Within r2SCAN+D3(BJ)-ATM, α-cristobalite GeO2 is found to have a mean atomic volume of 14.3 A^3/atom. Experimentally, GeO2 (P42/mnm) has a volume of 9.26 Å³/atom (diffraction).

Gd3CuO6 in P-1, triclinic was studied in DFT (PBEsol), where its largest single-site spin moment (m_max) equals 6.770 Bohr magnetons, its hole effective mass (harmonic mean over directions) equals 1.418 m_e, its G_H equals 56.77 GPa, its E_Hill equals 149.4 GPa, its Voigt-Reuss-Hill Poisson ratio ν_VRH equals 0.316 and its longitudinal acoustic velocity (polycrystalline average) equals 5.129 km s⁻¹.

Y2FeMoO6 in P21/c was studied in r2SCAN+U, where its site magnetic moment (max.) equals 3.95 Bohr magnetons, its volume magnetization μ_0M equals 0.20 T and its energy change from FM to the most stable non-FM ordering equals -129 meV per magnetic atom.

cubic Li2S(111) covered by face-centered cubic Ag(100) was studied in r2SCAN+rVV10 (remark: this method failed a lab check: work of separation), where its work of separation W_sep equals 0.575 J/m^2.

Sc2TaFe in Imm2, orthorhombic was studied in r2SCAN meta-GGA, where its modulus of elasticity in shear equals 57.8 GPa, its elastic modulus (E) equals 143 GPa, its Poisson's ratio equals 0.24, its crystal density equals 7.36 g/cm3, its B equals 90.8 GPa and its universal anisotropic index equals 0.05.

Nb2Ni2Pd in P4/mbm, tetragonal was studied in r2SCAN meta-GGA, where its imaginary part of the interband dielectric function at 0.5 eV equals 64, its imaginary part of the interband dielectric function at 0.75 eV equals 41, its imaginary part of the interband dielectric function at 1 eV equals 29, its imaginary part of the interband dielectric function at 1.25 eV equals 32, its imaginary part of the interband dielectric function at 1.5 eV equals 30 and its imaginary part of the interband dielectric function at 2 eV equals 22.

SnHgSeTe in P63mc, hexagonal was studied in vdW-DF (remark: without LO-TO splitting), where its maximum zone-center phonon frequency (no LO-TO splitting) equals 163 cm-1.

Within r2SCAN meta-GGA, SrCa3Si4 in Pmm2 is found to have an avg. Im ε_inter for λ from 800 to 2500 nm of 7.9.

Within r2SCAN meta-GGA, PdAgAu6 in P4/mmm, tetragonal is found to have a reflectance (λ = 450 nm) of 51 %, a reflectance (λ = 550 nm) of 58 %, a reflectance (λ = 633 nm) of 65 % and a reflectance (λ = 650 nm) of 68 %.

Within HSE06 hybrid DFT, the P_C-C_i associate in C in Fd-3m, cubic (remark: shallow levels aren't counted) is found to have a most positive stable charge state of 2 e.

TiCr2Mn in F-43m, cubic was studied in r2SCAN meta-GGA, where its CIE L* equals 77, its CIE a* equals 4, its b* equals 4 and its CIELAB chroma C* equals 5.

Zr2TiCrS8 in P-3m1 (on the lattice of Zr2TiTaS8) was studied in rev-vdW-DF2, where its average nearest-neighbor distance ⟨d_NN⟩ equals 2.481 angstrom and its mean bond length between the Cr site and its 6 nearest neighbours equals 2.389 angstrom.